formula & method & conventional cell volume [Å³] \\
\hline
H3C2SN3O (P-1, 60 atoms per cell, 296 K, diffraction) & experiment & 689 \\
LiZnN (F-43m, 12 atoms per cell) & experiment & 118 \\
Au8Al3 (hexagonal axes, R-3c, hexagonal axes, 132 atoms per cell) & experiment & 2160 \\
Fe6W6C (Fd-3m, 104 atoms per cell) & experiment & 1310 \\
EuPo (NaCl type, Fm-3m, Z = 4, 298 K) & experiment & 304 \\
CoFe2O4 (spinel, Fd-3m, 56 atoms per cell, powder) & experiment & 590 \\
CeRu4As12 (filled skutterudite, LaFe4P12 type, Im-3, Z = 2, single crystal, single-crystal X-ray diffraction) & experiment & 614 \\
K2Si2O5 (Cc, Z = 12, 150 K, diffraction) & experiment & 1640 \\
Sc2Ni (Ti2Ni type, Fd-3m, 96 atoms per cell) & experiment & 1780 \\
Cs2NaTbBr6 (elpasolite (cubic K2NaAlF6 type), Fm-3m, 40 atoms per cell, powder X-ray diffraction) & experiment & 1460 \\
BaC4O6N8H10 (P-1, Z = 2, 153 K, diffraction) & experiment & 593 \\
EuSe (NaCl type, Fm-3m, 8 atoms per cell) & experiment & 238 \\
GdCo5 (P6/mmm, Z = 1) & experiment & 85 \\
ThNiSi2 (orthorhombic, CeNiSi2-type, Cmcm, Z = 4, powder XRD) & experiment & 277 \\
Fe2CuH4O2F8 (C2/c, Z = 4, diffraction) & experiment & 737 \\
K2NiF4 (tetragonal, I4/mmm, 14 atoms per cell, X-ray powder diffraction) & experiment & 210 \\
La2Ti2O7 (P21, 44 atoms per cell, diffraction) & experiment & 556 \\
C4H8O5N2 (Pnma, Z = 4, 217 K, diffraction) & experiment & 703 \\
EuHSO5 (P21/c, 32 atoms per cell, 293 K, diffraction) & experiment & 354 \\
Nd4Re2O11 (P42/n, 68 atoms per cell, Guinier-Hägg powder XRD) & experiment & 900 \\
Ba2FeBiS5 (orthorhombic Pnma, Pnma, Z = 4, powder, 300 K, synchrotron XRPD Rietveld) & experiment & 949 \\
YbB6 (Pm-3m, Z = 1, polycrystal) & experiment & 71 \\
PaAs (NaCl type, Fm-3m, 8 atoms per cell) & experiment & 191 \\
BaFe2Se2O (Pmmn, 12 atoms per cell, 2 K, neutron powder diffraction) & experiment & 272 \\
Lu2Ni17 (P63/mmc, Z = 2) & experiment & 467 \\
LiNiO2 (hexagonal layered, R-3m, hexagonal axes, Z = 3) & experiment & 102 \\
H7C2SN (Cc, 44 atoms per cell, 193 K, diffraction) & experiment & 420 \\
Pd (fcc, Fm-3m, 4 atoms per cell) & experiment & 58 \\
Hg (β, tetragonal, I4/mmm, 2 atoms per cell, 77 K) & experiment & 45 \\
C7H10NO5P (P-1, Z = 2, 100 K, diffraction) & experiment & 443 \\
Ir (Fm-3m, 4 atoms per cell) & experiment & 56 \\
K3In2As3 (Cmce, Z = 8, diffraction) & experiment & 1990 \\